Calculated properties

At the r2SCAN+rVV10 level, BiSbTe3 (P2/m) shows a density of 6.94 g/cm^3, an E_hull (compound itself excluded from the hull) of 0 meV per atom and an E_coh of 2.75 eV per atom.
According to r2SCAN + SOC, NaAg2YF6 (C2/m) has a VB spin splitting of 0.00 meV, a spin-splitting parameter α of the valence band of 0.00 eV Å, a spin-orbit-induced spin splitting in the conduction band of 0.00 meV and a spin-splitting coefficient αCB of 0.00 eV Å.
At the DFT (PBEsol) level, TaGaAs (P4/nmm) shows a ΔHf of -0.4 eV per atom.
At the r2SCAN+rVV10 level, the (10-14) surface of CdS (R3m) (ending in S over Cd, from the bulk band edges) shows a surface EA of 4.4 eV. When CdS (P63mc) is measured, the surface electron affinity is 4.8 eV (single crystal, photoemission).
According to r2SCAN+rVV10, trigonal Gd₂SbI₂ (P3̄m1) has a Sb quadrupolar coupling constant CQ (absolute value) of 13.9 MHz, a highest NQR transition frequency for Sb of 4.18 MHz, an EFG tensor eigenvalue Vzz for I of -0.34 ×10²¹ V/m², a η of the EFG at I of 0.00, an I quadrupolar coupling constant CQ (absolute value) of 5.58 MHz and a highest NQR transition frequency for I of 1.67 MHz.
At the vdW-DF3-opt2 level, delta-SnCsI₃ shows a ΔHf of -1.0 eV per atom.
At the r2SCAN with HSE06 band edges level, K_Ba in orthorhombic HfBa₃F₁₀ (Cmcm) (4c site (0, 0.11, 0.25)) (remark: further charges may be stable) shows a transition level ε(0/−) measured from the VBM of 2.57 eV and a transition level ε(0/−) measured down from the CBM of 6.38 eV.
According to r2SCAN+rVV10, CuGeTe4 (C2/m) has an optical dielectric constant (real part, 633 nm) of -25 and an imaginary dielectric function ε2(633 nm) of 12.
At the r2SCAN shifted to the HSE06 gap level, monoclinic Ag₃SeF (P2₁/c) shows a computed absorption onset energy minus bandgap of 0.09 eV, a direct absorption onset at α = 10 μm⁻¹ of 2.19 eV, an absorption coefficient at 589 nm from direct transitions of 8.1 per μm and a photovoltaic efficiency limit of a 0.5 μm film from direct optical transitions of 21.1 %.
According to r2SCAN meta-GGA, triclinic Nb₁₀Ti₂Ba₆Si₈O₅₁ (P1) has a density of states effective mass for electrons of 5.8 mₑ, a CB effective density of states at 300 K of 3.5e+20 cm⁻³, an energy difference between the first and second conduction bands of 0.10 eV, an effective mass of holes of 7.9 mₑ, a density-of-states mass md* for holes of 9.7 mₑ and an effective DOS Nv (T = 300 K) of 7.6e+20 cm⁻³.
According to HSE06 + SOC, holes in tetragonal Sn₄CaTe₅ (I4/mmm) has a maximum power factor per unit relaxation time (PF/τ) for Seebeck magnitudes ≥ 100 μV/K at 300 K of 5.5 ×10¹⁰ W/(m K² s) and a maximum power factor per unit relaxation time (PF/τ) for Seebeck magnitudes ≥ 100 μV/K at 600 K of 43 ×10¹⁰ W/(m K² s).
At the rMS-RPBEl level, tetragonal PdIr₃Y₄ (P4/mmm) shows a ΔHf of -0.8 eV per atom.
According to r2SCAN meta-GGA, orthorhombic Ga₅Ru₆Ti (Cmmm) has a L* of 71, a CIELAB a* of -3, a b* coordinate in CIELAB colour space of -7 and a colour coordinate C* (CIELAB) of 8.
According to diffusion Monte Carlo on cohesion (with LDA's fixed nodes), orthorhombic Cs₂SiP₂ (Ibam) has a diffusion Monte Carlo cohesive energy of 3.23 eV per atom.
At the r2SCAN meta-GGA level, monoclinic Ag₄Pd₂Ca₃ (C2/m) shows an unscreened Drude plasma frequency ħω_p of 4.47 eV, a minimum unscreened ħω_p over polarizations of 4.10 eV, a position of the lowest plasmon resonance of 8.31 eV, a negative of the ratio of the real to the imaginary part of the permittivity at 633 nm of 1.0, an αs (opaque sample) of 34 % and a visible light transmittance of a 10 nm film of 48 %.
At the r2SCAN meta-GGA level, hexagonal In₆Au₄K (P6̄m2) shows a dNN(Au–In) of 2.82 Å and a dNN(K–In) of 3.55 Å.
According to r2SCAN meta-GGA, orthorhombic Ba₅HB₃O₉ (C222₁) has an EFG tensor eigenvalue Vzz for H of 0.074 ×10²¹ V/m², a η of the EFG at H of 0.03, a H quadrupolar coupling constant CQ (absolute value) of 0.0051 MHz and a highest NQR transition frequency for H of 0.0039 MHz.
According to r2SCAN+rVV10, FeSbO4 (I41md) (+1.2% biaxial strain in the (001) plane) has a net magnetic moment μ of 0.0 μ_B/atom.
At the r2SCAN+rVV10 level, glassy Si–La–Zr–O–N (19.8 at.% Si, 11.7 at.% La, 7.4 at.% Zr, 39.8 at.% O and 21.4 at.% N) (remark: a learned potential made the glass) shows a κ_min (Cahill-Pohl, 300 K) of 0.98 W m-1 K-1, a Cahill–Pohl κ_min(T → ∞) of 1.1 W m-1 K-1, a vL of 5.66 km s⁻¹ and a transverse speed of sound of 2.91 km s⁻¹.
At the HSE06 hybrid DFT level, tetragonal AlLiO₂ (I4̄2d) (ordered I4̄ structure) shows a lattice parameter a of 6.235 Å, a length of lattice vector b of 6.235 Å, a c-axis lattice parameter of 8.317 Å, a density of 2.708 g/cm^3 and an average nearest-neighbor distance ⟨dNN⟩ of 1.823 Å. As measured, AlLiO2 (γ, P41212) has a density of 2.55 g/cm³.
At the r2SCAN + SOC level, tetragonal Cu₄Pd₅Co (P4/mmm) shows a magnetocrystalline anisotropy K of 1.18 MJ/m³, an E_MCA of 0.97 meV per magnetic atom, a μ₀H_a of 12 T, a κ (magnetic hardness) of 5.06, an upper limit of the energy product of 11 kJ/m³ and a spin magnetization of 0.24 T.
According to r2SCAN+rVV10, the Cu₂ZnSiS₄(010) (Pmn2₁)/Rb₂S₃(110) (Cmc2₁) interface has a work of interfacial separation of 0.43 J m-2, a shortest distance across the interface of 2.26 Å and an interfacial dipole shift of 1.38 eV.
At the r2SCAN meta-GGA level, tetragonal AlPt₂HfLa (I4̄m2) shows a L* of 75, a CIELAB a* of -1, a b* coordinate in CIELAB colour space of 8 and a colour coordinate C* (CIELAB) of 8.
At the vdW-DF3-opt1 level, AsSCl (P21/m) shows a computed minimum direct energy gap of 1.273 eV.